Calculated properties

* tetragonal MoIr3Al2 (P4/mmm): PBEsol+DMFT γ 3.210 mJ/(mol K²)
* cubic Hf2MoFe (Fm-3m): PBEsol+DMFT γ 13.196 mJ/(mol K²)
* tetragonal Fe2NiAl3 (P4/mmm): PBEsol+DMFT γ 25.452 mJ/(mol K²)
* monoclinic Ir8Rh2Co (C2/m), (001) facet, 11.6 Å film: PBEsol+DMFT γ 41.32 mJ/(mol K²)
* rhombohedral IrNiSi4 (R-3m): PBEsol+DMFT γ 3.366 mJ/(mol K²)
* CaNiAgGe (P4/nmm), (100) surface, 3.9 Å film: PBEsol+DMFT γ 7.492 mJ/(mol K²)
* PtPdSe4 (C2/m), +0.75% biaxial strain in the (100) plane: PBEsol+DMFT γ 5.586 mJ/(mol K²)
* hexagonal CrW3C2N2 (P-6m2): PBEsol+DMFT γ 10.144 mJ/(mol K²)
* orthorhombic HfZr2Ni4Ge4 (Immm), +1% uniaxial strain along [100], other dimensions held: PBEsol+DMFT γ 11.37 mJ/(mol K²)
* tetragonal Ca2CrO4 (I4/mmm): PBEsol+DMFT γ 38.535 mJ/(mol K²)
* cubic Ti6PtIn (Pm-3): PBEsol+DMFT γ 29.064 mJ/(mol K²)
* WC-type MoP: PBEsol+DMFT γ 2.014 mJ/(mol K²) [measured: Sommerfeld coefficient = 2.38 mJ/(mol K²) (from the heat capacity, on a single crystal)]
* rhombohedral Ti2SiC (R3m): PBEsol+DMFT γ 4.628 mJ/(mol K²)
* tetragonal Ti5SnIn2O2 (I4/mmm): PBEsol+DMFT γ 23.66 mJ/(mol K²)
* cubic CrFe4Rh (F-43m), +0.75% biaxial strain in the (001) plane: PBEsol+DMFT γ 133.74 mJ/(mol K²)
* Ni4Zn (R-3m): PBEsol+DMFT γ 70.15 mJ/(mol K²)
* hexagonal V3N (P6322), on the lattice of Fe3N: PBEsol+DMFT γ 16.852 mJ/(mol K²)
* hexagonal Hf6RhGa2 (P-62m): PBEsol+DMFT γ 22.599 mJ/(mol K²)
* tetragonal BeFe2Si (P4/mmm): PBEsol+DMFT γ 15.760 mJ/(mol K²)
* orthorhombic ZrTi2O (Cmmm): PBEsol+DMFT γ 7.776 mJ/(mol K²)
* hexagonal Mn4GaC2As (P-6m2): PBEsol+DMFT γ 103.84 mJ/(mol K²)
* tetragonal NbO (P4/nmm), on the lattice of VO: PBEsol+DMFT γ 1.704 mJ/(mol K²) [measured: unstrained NbO (ordered defect NaCl, Pm-3m): Sommerfeld coefficient = 2.48 mJ/(mol K²)]
* NbGe7C8 (P3m1): PBEsol+DMFT γ 8.98 mJ/(mol K²)
* tetragonal ZrVNi2Ge4 (P4mm): PBEsol+DMFT γ 26.136 mJ/(mol K²)